First-principles data

When CaHf2O8W (space group Cmmm, #65) is calculated with HSE06 hybrid DFT, the calculated least direct gap is 4.13 eV, the calculated band gap with spin-orbit coupling is 3.89 eV and the calculated least direct gap with spin-orbit coupling is 4.10 eV. We ran HSE06 hybrid DFT on C22H12N2 (space group P2_1/c, #14) and found that its calculated least direct gap is 2.65 eV and its calculated band gap with spin-orbit coupling is 2.37 eV. When La10Se19 (space group P42/n) is calculated with r2SCAN+rVV10, the calculated least direct gap is 0.89 eV. We ran HSE06 hybrid DFT on Br6EuPt (space group C2/c, #15) and found that its calculated least direct gap is 0.99 eV. We ran r2SCAN0 on B1 HoN (remark: 4f levels left out) and found that its calculated least direct gap is 2.27 eV. Measurements on HoN (Fm-3m) find a smallest direct gap of 1.48 eV (film, optical spectroscopy). When Ni(OH)F (space group R3m) is calculated with HSE06 hybrid DFT, the calculated least direct gap is 5.38 eV. We ran r2SCAN meta-GGA on CuLa2O12Sr2Ti3 (space group P4/mmm, #123) and found that its calculated least direct gap is 1.01 eV. We ran HSE06 hybrid DFT on Sb2Se2S (space group Pnma) and found that its calculated least direct gap is 1.71 eV. Experiment gives Sb2Se2S (alloy, Pnma) a band gap of 1.25 eV (nanostructure, optical absorption). We ran HSE06 hybrid DFT on ZrFeIrAl (space group F-43m) and found that its calculated least direct gap is 1.65 eV, its calculated band gap with spin-orbit coupling is 1.52 eV and its calculated least direct gap with spin-orbit coupling is 1.56 eV. We ran HSE06 hybrid DFT on Ga2O4Sr (space group I-4, #82) and found that its calculated least direct gap is 4.85 eV. We ran r2SCAN+U on NiO6Pt3 (space group Pbam, #55) and found that its calculated least direct gap is 0.56 eV. We ran HSE06 hybrid DFT on Se4SnTl2U (space group P2/m, #10) and found that its calculated least direct gap is 1.26 eV. We ran HSE06 hybrid DFT on Ge7Ir2Si2V2 (space group Imm2, #44) and found that its calculated least direct gap is 0.98 eV, its density is 6.90 g/cm³ and its energy above competing phases is 166 meV/atom. When C8H6FNO (space group P21) is calculated with HSE06 hybrid DFT, the calculated least direct gap is 4.25 eV and the calculated band gap with spin-orbit coupling is 4.05 eV. When Bi2IO4Sc (space group P4/mmm, #123) is calculated with r2SCAN+rVV10, the calculated least direct gap is 2.48 eV. We ran HSE06 hybrid DFT on norbergite (F2Mg3O4Si) and found that its calculated least direct gap is 7.19 eV and its calculated band gap with spin-orbit coupling is 7.19 eV. We ran HSE06 hybrid DFT on Br6GaIn3K2 (space group C2/m, #12) and found that its calculated least direct gap is 2.65 eV and its calculated band gap with spin-orbit coupling is 2.60 eV. When C7H12ClNO3S (space group P-1) is calculated with r2SCAN+rVV10, the calculated least direct gap is 3.50 eV. We ran HSE06 hybrid DFT on GeLiPtY (space group F-43m, #216) and found that its calculated least direct gap is 1.31 eV, its calculated band gap with spin-orbit coupling is 1.08 eV and its calculated least direct gap with spin-orbit coupling is 1.15 eV. We ran HSE06 hybrid DFT on BiTaO4 (space group C2/c) and found that its calculated least direct gap is 3.85 eV, its calculated band gap with spin-orbit coupling is 3.10 eV and its calculated least direct gap with spin-orbit coupling is 3.34 eV. When BiTaO4 (P-1) is measured, the band gap is 3.06 eV (powder, UV-vis diffuse reflectance). When LaO6Rh2 (space group P-31m, #162) is calculated with r2SCAN meta-GGA, the calculated least direct gap is 0.29 eV. When Cl4CsRbSn (space group I4mm, #107) is calculated with HSE06 hybrid DFT, the calculated least direct gap is 2.07 eV, the calculated band gap with spin-orbit coupling is 1.89 eV and the calculated least direct gap with spin-orbit coupling is 1.89 eV. When O8Te3Zn2 (space group C2/c, #15) is calculated with HSE06, corrected for spin-orbit coupling, the calculated least direct gap is 4.80 eV. We ran HSE06 hybrid DFT on AsCl3F6S (space group P2_12_12_1, #19) and found that its calculated least direct gap is 5.23 eV and its calculated band gap with spin-orbit coupling is 5.21 eV.